First-principles data

r²SCAN predicts that BaF2 [P-62m] has an electron density of states mass of 0.67 m_e, an effective density of conduction states at 300 K of 1.4e+19 per cm³, a distance to the next conduction band of 1.19 eV, a hole mass of 5.6 m_e, a hole density of states mass of 19 m_e and an effective density of valence states at 300 K of 2.1e+21 per cm³.
PBEsol gives AgInSe2 (silver indium selenide) [R-3m, no. 166] a volume of 21.6 Å³ per atom. As measured, AgInSe2 (I-42d) has a volume of 27.00 Å³/atom (diffraction).
r²SCAN predicts that Mg3AuGa3 [C2/m, no. 12] has a states at the Fermi level of 0.27 per eV per atom.
r²SCAN predicts that LaNiGe2Si [I4mm, no. 107] has a bulk modulus of 105 GPa.
PBEsol ΔSCF, scaled to measurement predicts that CaYAlO4 (CALYO) [Pnma, no. 62] has an estimated energy of Ce³⁺'s lowest 4f-5d absorption of 3.21 eV.
r²SCAN predicts that La2Co3 [Fdd2] has a volume of 20.2 Å³ per atom. Measurements on La2Co3 (Cmce) find a volume of 19.59 Å³/atom (diffraction).
r2SCAN+rVV10 predicts that Na3Y2ScTe6 [C2/m, no. 12] has a volume of 30.2 Å³ per atom.
r²SCAN predicts that a vacancy of O next to a vacancy of Ti in rutile TiO2 [P42/mnm] (remark: sensitive to the host's soft mode) has a metastable transition level above valence band (-1/-2) of -0.23 eV.
r2SCAN+rVV10 predicts that K3La2USe6 [C2/m, no. 12] has a net moment of 0.00 μB per atom.
HSE06 gives PbTi3O7 [Cm, no. 8] a calculated band gap of 3.50 eV.
r2SCAN+rVV10 shifted to the HSE06 gap gives RbTlO [C2/m, no. 12] a refractive index at long wavelengths of 2.18, an electronic permittivity of 4.74, a refractive index at 589 nm of 2.35, a birefringence at long wavelengths of 0.065, a birefringence at 589 nm of 0.054 and an onset of direct absorption at 1 per μm of 2.61 eV.
r2SCAN+rVV10 gives In4Ga2Bi3 [P-1] an electrons per atom (filled shells, In 5s) of 1.4, a band centre from the Fermi level (filled shells, In 5s) of -4.53 eV, an electrons per atom (filled shells, In 5p) of 1.6, an electrons per atom (filled shells, Ga 4s) of 1.5, a band centre from the Fermi level (filled shells, Ga 4s) of -5.31 eV and an electrons per atom (filled shells, Ga 4p) of 1.8.
r²SCAN gives the LiPt2Al(112) surface [I4/mmm, no. 139] a work function of 4.46 eV.
LDA gives ordered K0.5Rb2.5AgBr2 [C2/m, no. 12] (remark: doubtful) a hole mass (harmonic mean over directions) of 1.615 m_e.
r2SCAN+rVV10 predicts that Bi2OS2 [C2/m, no. 12] has a layer electron affinity of 3.25 eV, a layer thickness between outermost nuclei of 3.43 Å, a layer spacing in the crystal of 5.37 Å and a shortest contact between layers of 3.49 Å.
HISS gives ordered Na0.5Li0.5O [P-6m2, no. 187] (remark: without LO-TO splitting) a top optical phonon of 882 cm⁻¹.